Computed values

Bi24Nb2O41 in P222; r2SCAN; electronic permittivity 5.56; lowest optical vibration 22 cm⁻¹; highest vibration at Γ, with the longitudinal shift 805 cm⁻¹
MnCoAg₂Cl₆ in R3, rhombohedral; r²SCAN+U; mean electron effective mass 20.00 m_e
RhLa₄ in I4₁/amd, tetragonal; rev-vdW-DF2; density of states within about 0.4 eV of the Fermi level 1.308 states/eV per atom
Al₃Ga₂N₅ in Imm2, orthorhombic; HSE06; calculated band gap 4.2 eV; vs measured: Al3Ga2N5 (alloy, P63mc): band gap = 5.0 eV (film, 10 K, band-edge photoluminescence peak)
Al₂EuTe₄ in P4/nbm, tetragonal; r²SCAN+rVV10; electrons per atom (filled shells, Te 5p) 4.4; band centre from the valence band top (filled shells, Te 5p) -3.32 eV
AlFeNb in Amm2, orthorhombic, (120) surface plane; r2SCAN; surface energy 2.4 J/m2
W₂TaTi in Fm3̄m, cubic; r2SCAN; volume 16 Å³/atom
Ba3Sr in P-6m2; r2SCAN; mean Bader basin volume (Ba) 60.3 Å³; mean Bader basin volume (Sr) 60.6 Å³
C14H28Cu2O20 in P-1, (010) surface, ending in H (out of HO) over H, H (out of H2O), HO (out of H2O), O (out of HO) and H, from the bulk band edges; r²SCAN+rVV10; surface electron affinity 4.0 eV
HfMn₇Na₃₂O₃₂ in P1, triclinic; r²SCANh; largest atomic moment 2.32 μB; magnetisation 0.25 T; lead of parallel spins over the best other order 0.0 meV per magnetic atom
Pu₂LiNa₃O₆ in C2/m, monoclinic; r2SCAN; electron density of states mass 12 m_e; effective density of conduction states at 300 K 1.1e+21 per cm³; distance to the next conduction band of its spin 0.01 eV; hole mass 18 m_e; hole density of states mass 22 m_e; effective density of valence states at 300 K 2.6e+21 per cm³
AgY₂S in Cmcm, orthorhombic; r2SCAN; density 5.72 g/cm³; energy above competing phases 4 meV/atom; cohesive energy 4.81 eV/atom; states at Fermi level 0.49 per eV per atom
CuVTi₂ in P4₂/mmc, tetragonal; HSE06; formation energy 0.1 eV/atom
PbSnAlLiO₆ in R3, rhombohedral; PBEsol; shear modulus (Hill average) 72.85 GPa; Young's modulus (Hill average) 180.3 GPa; elastic constant C11 254.1 GPa; elastic constant C12 94.25 GPa; elastic constant C13 51.36 GPa; elastic constant C33 164.1 GPa
Rb2Al2Sb3 in C2/m; r²SCAN+rVV10; rms displacement along one axis at 298 K (Rb) 0.157 Å; rms displacement along one axis at 298 K (Al) 0.127 Å; rms displacement along one axis at 298 K (Sb) 0.133 Å
Sr₃RaBr₈ in I4/mmm, tetragonal; r²SCAN+rVV10; electron density of states mass 0.36 m_e; effective density of conduction states at 300 K 5.3e+18 per cm³; distance to the next conduction band 0.33 eV; hole mass 1.0 m_e; hole density of states mass 2.8 m_e; effective density of valence states at 300 K 1.2e+20 per cm³